DFT results

When BaNb2O6 [C2/m] (-1.6% uniaxial strain along [001]) is calculated with HISS+SOC, the lowest optical phonon at the zone centre (negative if imaginary) is 87.07 cm⁻¹.
When NaTi5Se8 [C2/m] is calculated with DFT-r2SCAN, the elastic constant (C46) is 8.9 GPa.
When LuCu4In [F-43m] is calculated with DFT-PBEsol, the volume is 15 Å³/atom.
We ran DFT-r2SCAN on VMn7Co4Zn2Ga2 [P-42m] and found that its formation energy is -0.1 eV/atom.
When LaTaO4 [C2/c] is calculated with DFT-r2SCAN, the elastic constant (C44) is 64.8 GPa, the elastic constant (C55) is 60.6 GPa, the elastic constant (C66) is 51.2 GPa, the elastic constant (C15) is 25.2 GPa, the elastic constant (C25) is 5.5 GPa and the elastic constant (C35) is -17.4 GPa.
We ran HSE06 + SOC on holes in BiCuO2 [P2_1/m] and found that its Seebeck coefficient at 300 K (doping 1e+18 per cm³) is 652 μV/K, its Seebeck coefficient at 300 K (doping 1e+19 per cm³) is 455 μV/K, its Seebeck coefficient at 300 K (doping 1e+20 per cm³) is 264 μV/K and its Seebeck coefficient at 300 K (doping 1e+21 per cm³) is 116 μV/K.
We ran PET-OMat-S (machine-learned potential) on ordered Ta2.5Nb0.5C2 [P4/m] and found that its transverse speed of sound in a polycrystal is 2.781 km/s and its elastic Debye temperature is 402.2 K.
When alpha-AgGaO2 [R-3m] is calculated with DFT (LDA), the calculated band gap is 0.6 eV. As measured, AgGaO2 (R-3m) has an optical gap of 2.4 eV (powder, optical onset).